DFT results

[r²SCAN] K3Na2F6 (space group C2/m): formation energy = -2.60 eV/atom
[r²SCAN] RuZn2 (space group I41/amd): field gradient Vzz (Ru) = 2.37 ×10²¹ V/m², field gradient's asymmetry (Ru) = 0.60, quadrupole coupling size (Ru) = 26.4 MHz, highest NQR line (Ru) = 7.45 MHz
[r²SCAN] C-type RhP3O9: volume = 11.9 Å³/atom
[PBEsol] Rb2TeF4Br2 (space group I4/mmm): lowest optical phonon at the zone centre (negative if imaginary) = 32.49 cm⁻¹, mean electronic relative permittivity = 3.023, long-wavelength refractive index (mean over directions) = 1.739, birefringence (extraordinary less ordinary index) = 0.549
[r2SCAN+rVV10] trigonal Li2PaBr6 (space group P-31c): electron mass (in the ab plane) = 15 m_e
[r²SCAN] triclinic Ti3NbIr (space group P-1): interband ε2 (0.5 eV) = 105, interband ε2 (0.75 eV) = 63, interband ε2 (1 eV) = 45, interband ε2 (1.25 eV) = 37, interband ε2 (1.5 eV) = 35, interband ε2 (2 eV) = 27
[r²SCAN] triclinic Pd(PO4)(OH) (space group P-1): calculated least direct gap = 1.23 eV
[r²SCAN] monoclinic YbNp(PO4)2 (space group C2): site moments (Yb) = -0.67 μB, site moments (Np) = 3.28 μB
[r²SCAN] tetragonal Ba2Ag4Ga3Al (space group P-4m2): width of hyperbolic range = 0.00 eV, mean interband ε2 from 800 to 2500 nm = 36
[r²SCAN] tetragonal Cu3Ag4 (space group I4/mmm): states at the Fermi level per eV per atom of its element (Cu 3d) = 0.090, states at the Fermi level per eV per atom of its element (Ag 4d) = 0.042
[r2SCAN+rVV10 shifted to the HSE06 gap] CaAcPS (space group R3m): refractive index at 589 nm (across c) = 3.23, refractive index at 589 nm (along c) = 3.34
[r2SCAN+rVV10 shifted to the HSE06 gap] orthorhombic BaPrAgSe2S (space group Cmcm) (remark: 4f levels left out): calculated onset above band gap = 0.49 eV, onset of direct absorption at 10 per μm = 3.38 eV, direct absorption at 589 nm = 0.00 per μm, efficiency of an ideal solar cell 0.5 μm thick by direct absorption = 8.3 %
[r²SCAN] monoclinic Ni7Pt5 (space group C2/m): volume = 12.9 Å³/atom
[HSE06] Ca6TiS8 (space group Fm-3m): density = 2.546 g/cm³, mean distance to the nearest neighbour = 2.658 Å, lattice constant a = 11.24 Å, mean distance from the Ti site to its 6 nearest neighbours = 2.483 Å
[LDA] hexagonal ScCo2C (space group P6222), at 7.5 GPa: calculated band gap = 0.00 eV
[PBEsol] Ag2ZnSc2S5 (space group Cm): formation energy = -1.03 eV/atom
[HSE06] rhombohedral Na2AgSbCl6 (space group R3): calculated least direct gap = 3.88 eV, calculated band gap with spin-orbit coupling = 3.29 eV, calculated least direct gap with spin-orbit coupling = 3.66 eV
[r2SCAN+rVV10] monoclinic HfTaTe4 (space group C2/m): electrons per atom (filled shells, Hf 5d) = 3.0, electrons per atom (filled shells, Ta 5d) = 3.9, band centre from the Fermi level (filled shells, Ta 5d) = -2.97 eV, electrons per atom (filled shells, Te 5s) = 1.8, band centre from the Fermi level (filled shells, Te 5s) = -11.58 eV, electrons per atom (filled shells, Te 5p) = 4.3
[r²SCAN] tetragonal NaAlSi2N4 (space group I-4): density = 3.25 g/cm³, energy above competing phases = 189 meV/atom, cohesive energy = 5.28 eV/atom
[PBEsol] tetragonal K2NaNbSe4 (space group I-42m), (001) facet, 10.9 Å film: calculated smallest direct gap = 1.425 eV
[revPBE+D3] monoclinic CaCuP2O7 (space group P21/c): static dielectric constant = 8.9; vs experiment: static permittivity 9.8 (monoclinic, ceramic, LCR meter)
[r²SCAN] double half-Heusler Ti2Ni2InSb: hole Frohlich coupling = 0.285, hole polaron binding = 10 meV, mean longitudinal polar phonon = 35 meV
[r²SCAN] crystalline TaWN2/a-HfSiO4, with 4.5 interfacial O atoms per nm² (remark: a learned potential made the glass): work function of the parted electrode = 5.599 eV
[r2SCAN+U] Zn2CrV3O8 (space group R-3): rms displacement at 298 K (O, c) = 0.068 Å, rms displacement at 298 K (O, perpendicular to c) = 0.070 Å
[r²SCAN] tetragonal Ta4CrSi3 (space group I4/mcm), (102) facet: work function = 4.28 eV
[r²SCAN] orthorhombic Ce2Ru2Al (space group Cmce): resistivity times mean free path along worst axis = 20.6 ×10⁻¹⁶ Ω m², spin polarisation of current = -13 %
[r²SCAN] orthorhombic La6Mg5Zn (space group Cmmm): states at the Fermi level = 1.03 per eV per atom
[r2SCAN+rVV10] rhombohedral Bi3SbTe6 (space group R-3m): volume = 34.5 Å³/atom
[r2SCAN+rVV10] triclinic C26H26N2S4 (space group P1): energy above hull = 204 meV/atom, cohesive energy = 4.85 eV/atom, density = 1.42 g/cm³
[r²SCAN] monoclinic Fe2PtO (space group C2): bulk modulus = 143 GPa
[r2SCAN with HSE06 band edges] CuHg2InS4 (space group Pmn21), S vacancy, site 2a at 0 0.16 0.65 (remark: further charges may be stable): transition level above valence band (+2/0) = 0.28 eV, transition level below conduction band (+2/0) = 0.44 eV
[r²SCAN] tetragonal EuIr2Ge2 (space group I4/mmm): interband ε2 (0.5 eV) = 25, interband ε2 (0.75 eV) = 30, interband ε2 (1 eV) = 24, interband ε2 (1.25 eV) = 19, interband ε2 (1.5 eV) = 18, interband ε2 (2 eV) = 14